formula & space group & system & theory & remark & result & measured \\
\hline
hcp rhenium & P63/mmc & - & BLYP & - & longitudinal velocity of sound 5.12 km s⁻¹; transverse speed of sound 2.73 km s⁻¹; θ_Debye 364 K & longitudinal speed of sound = 5.3 km/s (polycrystal), transverse speed of sound = 2.89 km/s (ultrasonic), Debye temperature = 415 K (hcp) \\
OsSbSe & P21/c & - & r2SCAN & - & highest phonon frequency ω_max 285 cm-1; highest LO phonon frequency at Γ 285 cm-1; arithmetic mean of the phonon frequencies 178 cm-1; Debye temperature from the mean phonon frequency 341 K; maximum phonon gap 8 cm-1; zero-point energy 33.0 meV/atom & - \\
TaS2 (tantalum disulfide) & C2/m & - & r2SCAN+rVV10 & - & density of states at the Fermi energy including spin-orbit interaction 0.39 per eV per atom; spin-orbit-corrected cohesive energy E_coh 5.85 eV/atom & TaS2 (phase not stated): cohesive energy = 5.87 eV per atom \\
Cs2AgCuBr6 & I4/mmm & +2% biaxial strain in the (001) plane & HSE06 & doubtful & calculated band-gap energy 0.5 eV & - \\
Ta2Te2Se & C2/m & - & r2SCAN+rVV10 & - & optical absorption per unit volume of a small spherical particle in water between 400 and 700 nm 10 μm²/μm³; optical absorption per unit volume of a small spherical particle in water between 700 and 1350 nm 5.3 μm²/μm³ & - \\
CdHfO3 (cadmium hafnate) & Pnma & - & r2SCAN & - & energy above the convex hull 18 meV/atom; cohesive energy (E_coh) 5.96 eV/atom; crystal density 9.05 g cm⁻³; formation energy E_f calculated with spin–orbit coupling (SOC) -2.762 eV/atom & - \\
NaPO3NH3 & P63 & Cl on O's site, in equilibrium with the phases into which the crystal would decompose & r2SCAN with HSE06 band edges & - & formation energy with the Fermi level at midgap 2.33 eV & - \\
MoRh6Pt & P4/mmm & - & HSE06 & - & calculated band-gap energy 0.0 eV & - \\
La2BiInO7 & Imma & - & r2SCAN & - & mean onsite force constant of the lanthanum atoms 178 N/m; mean onsite force constant of the bismuth atoms 461 N/m; mean onsite force constant of the indium atoms 238 N/m; mean onsite force constant of the oxygen atoms 155 N/m & - \\
Mn2CuSnS4 & I-42m & on the lattice of Mn2AgSnS4 & PBEsol+DMFT & - & largest long-lived d-shell local moment in the paramagnetic state 4.339 μB; max. d-shell μ_inst 4.399 μB & - \\
Al2Cu2S2TeSe & Cm & - & r2SCAN+SOC & - & V/N 20 Å^3/atom & - \\
SrGa2S4 (strontium thiogallate) & Fddd & - & r2SCAN0 & - & calculated direct band gap 4.94 eV & - \\
Rh5In4Sn & P4/mmm & - & r2SCAN & - & real part of the relative permittivity at 633 nm 1.9; imaginary part of the dielectric function at 633 nm 14 & - \\
Sr3AcFe2O8 & Amm2 & - & r2SCAN+U & may be too low, without LO-TO splitting & highest phonon frequency ω_max 677 cm-1 & - \\
CrVO4-type TiPO4 & Cmcm & (110) surface, ending in P over O, from the bulk band edges & HSE06 & - & surface ionization potential (IP) 6.8 eV & - \\
HgIn2NpCl6 & R3 & - & r2SCAN+U & - & magnitude of the spin contribution to the neptunium magnetic moment in the presence of SOC 2.74 μB; net spin magnetic moment including spin–orbit interaction 2.87 μB per formula unit & - \\